Computed values

G0W0 with spin-orbit coupling run on tetragonal PbF2 (P4_2/mnm) finished: theoretical band gap = 5.8 eV; vs measured: PbF2 (phase not stated): band gap 5.8 eV (300 K)
r2SCAN meta-GGA run on Hf2ZrAu3Ag3Zn3 (Imm2) finished: theoretical band gap = 0.0 eV
HSE06 hybrid DFT run on FeNiRh2 (I-4m2) finished: theoretical band gap = 0.0 eV
HSE06 hybrid DFT run on tetragonal Ca4PbPo5 (I4/mmm) finished: theoretical band gap = 1.3 eV
r2SCAN meta-GGA run on monoclinic Mg2HgSe3 (Cc) finished: theoretical band gap = 1.7 eV
HSE06 hybrid DFT run on HoWO4Cl (C2/m) (remark: 4f levels left out) finished: theoretical band gap = 4.5 eV
WC run on D022 VAl3 (I4/mmm), +1% biaxial strain in the (110) plane finished: theoretical band gap = 0.0 eV
RS-DDH run on triclinic BiPS (P1) (remark: doubtful: the cells may differ in a second way, such as a distortion that only some of them made, so their differences needn't come from the stated change) finished: theoretical band gap = 0.8 eV
HSE06 hybrid DFT run on rhombohedral KLiF2 (R-3m) finished: theoretical band gap = 7.2 eV
r2SCAN meta-GGA run on Hf3O5 (P63/mmc) finished: theoretical band gap = 0.0 eV
HSE06 hybrid DFT run on tetragonal CsPb2Br5 (I4/mcm) finished: theoretical band gap = 4.0 eV; vs measured: optical gap 3.54 eV (tetragonal layered, powder, solid-state electronic absorption)
r2SCAN+U run on γ-Ti3O5 (C2/c) finished: theoretical band gap = 0.1 eV; vs measured: Ti3O5 (C2/m): band gap 0.3 eV (single crystal, 295 K, onset of optical conductivity from polarized reflectivity)
MN15 run on tetragonal Li2BaP2 (I4/mmm) finished: theoretical band gap = 2.0 eV
HSE06 hybrid DFT run on rhombohedral GdHBrF (R-3m) finished: theoretical band gap = 5.4 eV
SG4 run on Ba2ZrTaO6 (Fm-3m) finished: theoretical band gap = 0.0 eV
HSE06 hybrid DFT run on cubic Cs2TlRuCl6 (Fm-3m) finished: theoretical band gap = 2.1 eV
HSE06 hybrid DFT run on rhombohedral Ba3Co10O17 (R-3m) finished: theoretical band gap = 0.0 eV
DFT-LDA run on W2NbGe2 (P4/mbm), on the lattice of Hf2NbGe2 finished: theoretical band gap = 0.0 eV
HSEsol+SOC run on cubic Sr2ZrTaO6 (Fm-3m) finished: theoretical band gap = 0.0 eV
HSE06 hybrid DFT run on tetragonal KAgMgF4 (I4mm) finished: theoretical band gap = 4.7 eV
HSE06 hybrid DFT run on RbGeBr3 (Pna21) finished: theoretical band gap = 2.5 eV; vs measured: RbGeBr3 (perovskite): band gap 2.74 eV
HSE03 run on TaPd2Ni (P4/mmm), -1.2% biaxial strain in the (001) plane finished: theoretical band gap = 0.0 eV
r2SCAN meta-GGA run on Sr7Re4O19 (C2/m) finished: theoretical band gap = 0.3 eV
r2SCAN+rVV10 run on ZnC4H2O4·2H2O (Cc) finished: theoretical band gap = 3.9 eV
HSE06 hybrid DFT run on orthorhombic Na2AuAs (Cmcm) finished: theoretical band gap = 0.8 eV
r2SCAN meta-GGA run on Si9Ge3N16 (P1) finished: theoretical band gap = 4.6 eV
r2SCAN meta-GGA run on hexagonal YTeH (P-6m2) finished: theoretical band gap = 1.9 eV
HSE06 hybrid DFT run on NaYS2 (R-3m) finished: theoretical band gap = 3.3 eV; vs measured: NaYS2 (R-3m): band gap 4.01 eV (doped, band edge in photoluminescence excitation)
r2SCAN meta-GGA run on Sc5Pt2 (C2/c) finished: theoretical band gap = 0.0 eV
HSE06 hybrid DFT run on monoclinic NaSrHfTaO6 (Pc) finished: theoretical band gap = 4.9 eV
HSE06 hybrid DFT run on triclinic Ba3Al3N5 (P-1) finished: theoretical band gap = 2.8 eV
HSE06 hybrid DFT run on orthorhombic Ba4P2O (Cmce), (110)-oriented surface, 13.0 Å film finished: theoretical band gap = 1.4 eV